First-principles data

| formula | space group | system | method | remark | result | measured |
|---|---|---|---|---|---|---|
| Sr2AlAsO6 | Fm-3m | - | DFT-HSE06 | - | computed bandgap 3.26 eV | - |
| La₄GePSe₂ | P2/m | - | r2SCAN+rVV10 | - | occupation n_5d per La atom 2.0; occupation n_4f per La atom 0.2; normalized first moment of the occupied La 4f projected density of states about E_F -2.11 eV; occupation n_4s per Ge atom 1.3; normalized first moment of the occupied Ge 4s projected density of states about E_F -7.59 eV; occupation n_4p per Ge atom 3.0 | - |
| RbKNaP | P6₃mc | - | DFT-r2SCAN | - | effective mass of electrons 0.17 m₀ | - |
| HfCoRhAl | F4̄3m | - | DFT-r2SCAN | - | density of states at the Fermi level with spin-orbit coupling 0.28 per eV per atom; cohesive energy per atom with spin-orbit coupling (SOC) 5.70 eV atom⁻¹ | - |
| scheelite-type calcium molybdate | - | N_{O} | r2SCAN with HSE06 band edges | further charges may be stable | PL FWHM (300 K, electron capture, initial charge 0) 0.65 eV | - |
| LaIr₂ | Fd3̄m | - | DFT-r2SCAN | - | a-axis lattice constant 7.699 Å | a = 7.694 Å (single crystal, single-crystal X-ray diffraction) |
| Ta₂Pt₉Cu | P4/mmm | - | DFT-r2SCAN | - | minimum Ta–Pt interatomic distance 2.69 Å; shortest Pt–Pt bond length 2.77 Å; minimum Pt–Cu interatomic distance 2.78 Å | - |
| DyMoO4Cl | C2/m | at 300 K | DFT-r2SCAN | - | lattice thermal conductivity along the a axis within a single 100 nm grain 1.6 W/m-K; b-axis lattice thermal conductivity of a single 100 nm grain 1.5 W/m-K; c-axis κ_ph within one 100 nm crystallite 1.9 W/m-K | - |
| Pd2Au2Zn | I4/mmm | - | DFT-r2SCAN | - | modulus of rigidity (G) 41.5 GPa; elastic modulus (E) 115 GPa; transverse contraction ratio 0.38; crystallographic density D_x 14.4 g/cm³; modulus of hydrostatic compression 161 GPa; universal elastic anisotropy index 1.4 | - |
| Mg₂ZnCdO₄ | P1 | P1 order | vdW-DF2 | - | volume per atom 11.3 Å³ per atom | - |
| CuCdSnO₄ | Imma | - | DFT-r2SCAN | - | effective mass of holes in the c direction 2.9 m₀; b-axis hole effective mass 7.1 m₀; m_h* along a 8.1 m₀ | - |
| Sc2CuAu2ZnAl2 | P-4m2 | - | DFT-r2SCAN | - | EFG V_zz (Sc) -0.46 ×10²¹ V/m²; scandium electric field gradient (EFG) asymmetry parameter 0.89; modulus of the scandium nuclear quadrupole coupling e²Qq/h 2.47 MHz; frequency of the uppermost Sc NQR line 0.485 MHz; EFG V_zz (Cu) -0.20 ×10²¹ V/m²; copper electric field gradient (EFG) asymmetry parameter 0.00 | - |